G0W0 with spin-orbit coupling gives In<sub>2</sub>SrTe<sub>2</sub>Se<sub>2</sub> [#22] a calculated band gap of 2.4 eV.
Experimentally, CdP2 (phase not stated) has a band gap of 2.02 eV. HSE06 predicts that α-cadmium diphosphide has a calculated band gap of 2.1 eV.
HSE06 gives PaRbO<sub>2</sub>S [#99] a calculated band gap of 3.4 eV.
HSE06 predicts that Cu<sub>3</sub>Ag<sub>5</sub> [#10] (+1.6% (001) biaxial strain, out-of-plane dimension fixed) has a calculated band gap of 0.0 eV.
In the lab, unstrained SnS2 (P-3m1) shows a band gap of 2.2 eV (298 K, direct). DD-RSH-CAM gives 2H-SnS2 [P-3m1] (+2.4% uniaxial strain along [11-20]) a calculated band gap of 2.3 eV.
HSE06 gives Zn2RhIr3S8 [P-43m] a calculated band gap of 1.9 eV.
HISS predicts that the (1 1 0) surface of In<sub>4</sub>PdY<sub>5</sub> [#123] (d<sub>slab</sub> = 5.0 Å) has a calculated band gap of 0.0 eV.
PBEsol gives AlAg<sub>2</sub>Ba [#63] a calculated band gap of 0.0 eV.
In the lab, Ta2O5 (Amm2) at ambient pressure shows a band gap of 4.0 eV (powder, diffuse reflectance). HSE06 predicts that tantalum pentoxide [#12] (at 6 GPa) has a calculated band gap of 3.6 eV.
HSE06 predicts that CeSr<sub>3</sub>Na<sub>2</sub>S<sub>6</sub> [#12] has a calculated band gap of 2.4 eV.
LDA gives H<sub>3</sub>CdSI<sub>3</sub> [#1] a calculated band gap of 1.9 eV.
r2SCAN predicts that Y<sub>5</sub>SeS<sub>4</sub> [#87] has a calculated band gap of 0.0 eV.
As measured, Sr2FeMoO6 (double perovskite, P4/mmm) has a band gap of 0 eV (metallic, no gap). HSE06 predicts that Sr2FeMoO6 [C2/m] has a calculated band gap of 0.0 eV.
r2SCAN+D3(BJ)+SOC predicts that SnAuZr<sub>4</sub>C<sub>2</sub> [#187] has a calculated band gap of 0.0 eV.
r2SCANh gives Ti<sub>4</sub>Li<sub>2</sub>O<sub>9</sub> [#12] a calculated band gap of 4.5 eV.
HSE12s gives GaAlPd<sub>2</sub>Mg<sub>6</sub> [#25] (under uniaxial strain of +0.5% in the [010] direction) a calculated band gap of 0.0 eV.